Formula, Space group, experimental value, Functional, Result
AgAsBr4, No. 15, -, r2SCAN+rVV10 shifted to the HSE06 gap, "index of refraction along b at a wavelength of 589 nm 2.42; n (E ∥ a, λ = 589 nm) 2.49; refractive index along c* at a wavelength of 589 nm 3.18"
Cr2O12W3, No. 148, -, r2SCAN+U shifted to the HSE06 gap, RI at 589 nm (polarization ⊥ c) 1.89; refractive index n_c at 589 nm 1.87
BaN, No. 12, -, r2SCAN+rVV10 shifted to the HSE06 gap, refractive index n at 6° from [010] (λ = 589 nm) 2.86; principal refractive index at 589 nm (14° from a) 3.14; n(589 nm) at 12° from c 3.46
CH3NdO7S, P43, -, r2SCAN+rVV10 shifted to the HSE06 gap, RI at 589 nm (polarization ⊥ c) 1.68; refractive index n_c at 589 nm 1.66
C14H12N2NiO2, No. 14, -, r2SCAN+rVV10 shifted to the HSE06 gap, n(589 nm) at 24° from c 1.65; index of refraction along b at a wavelength of 589 nm 1.98; principal refractive index at 589 nm (28° from a) 2.39
Ca2O6PtRh, No. 12, -, r2SCAN shifted to the HSE06 gap, "principal refractive index at 589 nm (4° from a) 2.46; index of refraction along b at a wavelength of 589 nm 2.95; refractive index (589 nm, nearly ⊥ ab plane) 5.17"
(C4H4N2)(C2I2F4), No. 2, -, r2SCAN+rVV10 shifted to the HSE06 gap, n(589 nm) at 58° from c 1.59; refractive index n at 27° from [010] (λ = 589 nm) 1.76; n(589 nm) at 32° from c 2.09
IrMg2O6Zn, No. 146, -, r2SCAN shifted to the HSE06 gap, RI at 589 nm (polarization ⊥ c) 3.56; refractive index n_c at 589 nm 3.29
Ba4F10Na, No. 12, -, r2SCAN shifted to the HSE06 gap, n(589 nm) at 19° from c 1.47; index of refraction along b at a wavelength of 589 nm 1.48; principal refractive index at 589 nm (12° from a) 1.58
O7P2Ru, No. 2, -, r2SCAN shifted to the HSE06 gap, refractive index n at 40° from [010] (λ = 589 nm) 1.93; n(589 nm) at 21° from c 2.05; principal refractive index at 589 nm (28° from a) 2.14
FrI3K2, No. 164, -, r2SCAN+rVV10 shifted to the HSE06 gap, RI at 589 nm (polarization ⊥ c) 1.77; refractive index n_c at 589 nm 1.78
Li4IrO5, P-1, -, r2SCAN shifted to the HSE06 gap, refractive index n at 22° from [010] (λ = 589 nm) 2.72; principal refractive index at 589 nm (54° from a) 3.01; n(589 nm) at 38° from c 3.24
K4O4Tc, No. 12, -, r2SCAN shifted to the HSE06 gap, principal refractive index at 589 nm (26° from a) 1.78; index of refraction along b at a wavelength of 589 nm 1.97; n(589 nm) at 43° from c 2.07
Bi2HfO6Sr, No. 146, -, r2SCAN shifted to the HSE06 gap, RI at 589 nm (polarization ⊥ c) 2.31; refractive index n_c at 589 nm 2.26
Cl3CsCu, No. 12, "Cl3CsCu (P6122): refractive index = 1.75 (powder, at 589 nm, in the basal plane, grain immersion)", r2SCAN+rVV10 shifted to the HSE06 gap, principal refractive index at 589 nm (32° from a) 1.84; index of refraction along b at a wavelength of 589 nm 1.88; n(589 nm) at 35° from c 1.99
C6H8ClNO2, P-1, -, r2SCAN+rVV10 shifted to the HSE06 gap, refractive index at 589 nm nearly normal to the bc plane 1.58; n(589 nm) at 30° from c 1.89; refractive index n at 14° from [010] (λ = 589 nm) 1.97
Al2Na2Sb3, No. 14, -, r2SCAN+rVV10 shifted to the HSE06 gap, "refractive index n_c at 589 nm 3.56; n (E ∥ a, λ = 589 nm) 3.98; index of refraction along b at a wavelength of 589 nm 4.13"
Br6LiU, No. 5, -, r2SCAN+rVV10 shifted to the HSE06 gap, "principal refractive index at 589 nm (3° from a) 2.11; index of refraction along b at a wavelength of 589 nm 2.14; refractive index (589 nm, nearly ⊥ ab plane) 2.15"
Na4Ba3P4, Immm, -, r2SCAN+rVV10 shifted to the HSE06 gap, "n (E ∥ a, λ = 589 nm) 3.17; index of refraction along b at a wavelength of 589 nm 3.12; refractive index n_c at 589 nm 3.08"
BaSrMgF6, P-31c, -, r2SCAN shifted to the HSE06 gap, RI at 589 nm (polarization ⊥ c) 1.43; refractive index n_c at 589 nm 1.41
C14H14Cl2CuN2, No. 2, -, r2SCAN+rVV10 shifted to the HSE06 gap, n(589 nm) at 8° from c 1.63; principal refractive index at 589 nm (5° from a) 1.99; index of refraction at 589 nm for light polarized almost perpendicular to the ac-plane 2.36
La2MgRhO6, P21/c, -, r2SCAN shifted to the HSE06 gap, index of refraction along b at a wavelength of 589 nm 0.64; n(589 nm) at 54° from c 0.69; principal refractive index at 589 nm (19° from a) 1.21
PrRb3Te6Tm2, No. 12, -, r2SCAN+rVV10 shifted to the HSE06 gap, "refractive index along c* at a wavelength of 589 nm 2.56; index of refraction along b at a wavelength of 589 nm 2.85; n (E ∥ a, λ = 589 nm) 2.85"
LaY2ScSe6, R3, -, r2SCAN+rVV10 shifted to the HSE06 gap, RI at 589 nm (polarization ⊥ c) 2.78; refractive index n_c at 589 nm 2.77
C10H8Br2HgN2S2, No. 15, -, r2SCAN+rVV10 shifted to the HSE06 gap, n(589 nm) at 33° from c 1.86; index of refraction along b at a wavelength of 589 nm 1.87; principal refractive index at 589 nm (31° from a) 2.09
NaLa(SeO3)2, P21/c, -, r2SCAN shifted to the HSE06 gap, n(589 nm) at 48° from c 1.88; index of refraction along b at a wavelength of 589 nm 1.88; principal refractive index at 589 nm (30° from a) 1.93
AsCs, No. 189, -, r2SCAN+rVV10 shifted to the HSE06 gap, RI at 589 nm (polarization ⊥ c) 2.69; refractive index n_c at 589 nm 2.53
LiLuMnO3, No. 63, -, r2SCAN+U shifted to the HSE06 gap, "n (E ∥ a, λ = 589 nm) 2.00; index of refraction along b at a wavelength of 589 nm 1.80; refractive index n_c at 589 nm 1.99"
CuGaOS, No. 14, -, r2SCAN shifted to the HSE06 gap, index of refraction along b at a wavelength of 589 nm 2.21; n(589 nm) at 6° from c 2.29; refractive index at 589 nm nearly normal to the bc plane 2.84
Cr2KO8Pr, No. 164, -, r2SCAN shifted to the HSE06 gap, RI at 589 nm (polarization ⊥ c) 1.95; refractive index n_c at 589 nm 1.99
AlKS4Sn, No. 82, -, r2SCAN+rVV10 shifted to the HSE06 gap, RI at 589 nm (polarization ⊥ c) 2.23; refractive index n_c at 589 nm 2.12
K2UO2I4, C2/m, -, r2SCAN shifted to the HSE06 gap with spin–orbit coupling, n(589 nm) at 44° from c 1.85; principal refractive index at 589 nm (46° from a) 2.15; index of refraction along b at a wavelength of 589 nm 2.22